CaCl2 (Pbcn) / r2SCAN+rVV10 / volume per atom 27.2 A^3/atom; vs lab value: CaCl2 (Pnnm): volume = 28.09 Å³/atom (diffraction)
Na₃Fe₂O₄ (C222₁, #20) / r2SCAN / volume per atom 12.9 A^3/atom
ZnThSnBr8 (I-4) / r2SCAN / volume per atom 31.5 A^3/atom
CdCuO2 (R3m) / LDA / volume per atom 13.1 A^3/atom
Ca₂HgTe (Cmcm, #63) / r2SCAN / volume per atom 30.9 A^3/atom
Pb2SnS2Se (P-3m1) / LDA / volume per atom 25.1 A^3/atom
Mg(OH)₂·3H₂O (Cc, #9) / r2SCAN+rVV10 / volume per atom 7.1 A^3/atom
Re₃Ga (Pm3̄n, #223) / PBEsol / volume per atom 14.5 A^3/atom
CuGa₂Te₃I (Cm, #8) / r2SCAN+rVV10 / volume per atom 30.3 A^3/atom
Mg2FeCl6 (Fm-3m) / r2SCAN / volume per atom 21.9 A^3/atom
Hg2UO4 (C2/m) / r2SCAN+rVV10 / volume per atom 15.2 A^3/atom
TiSiC₂ (P3m1, #156), -1% strain applied along the [0001] axis / PET-OMAD-S (machine-learned potential) / volume per atom 11.6 A^3/atom
metallic lithium (Li) (Im3̄m, #229), (001)-plane biaxial strain: -1.6% / r2SCAN / volume per atom 21.0 A^3/atom; vs lab value: unstrained Li (Im-3m): volume = 21.61 Å³/atom (293 K, diffraction)
rock-salt LiCl (Fm-3m) / r2SCAN+D3(BJ) / volume per atom 16.2 A^3/atom; vs lab value: volume = 17.00 Å³/atom (diffraction)
Na₃MoN₃ (Cc, #9) / r2SCAN / volume per atom 15.1 A^3/atom
boron monophosphide (BP) (Fm3̄m, #225) / PBE+D3 / volume per atom 9.9 A^3/atom; vs lab value: BP (F-43m): volume = 11.77 Å³/atom (diffraction)
MgHg2Cl6 (C2/m) / r2SCAN / volume per atom 25.3 A^3/atom
InAlP₂ (P4̄m2, #115), -3.6% strain applied along the [100] axis / PBEsol / volume per atom 22.4 A^3/atom
beta-LiAl (Fd-3m) / PET-OMat-S (machine-learned potential) / volume per atom 15.9 A^3/atom
CaFeRhAs₂ (I4̄m2, #119) / r2SCAN / volume per atom 18.0 A^3/atom
NaBaPdH₃ (P6₃/mmc, #194) / HSE06 / volume per atom 16.1 A^3/atom
lithium nitrate (LiNO₃) (R3̄c, #167) / PET-OMAD-S (machine-learned potential) / volume per atom 9.5 A^3/atom
KAuTe (P6₃/mmc, #194) / PBEsol / volume per atom 30.7 A^3/atom; vs lab value: volume = 30.36 Å³/atom (diffraction)
YMnB₄ (Cmmm, #65) / r2SCAN / volume per atom 9.8 A^3/atom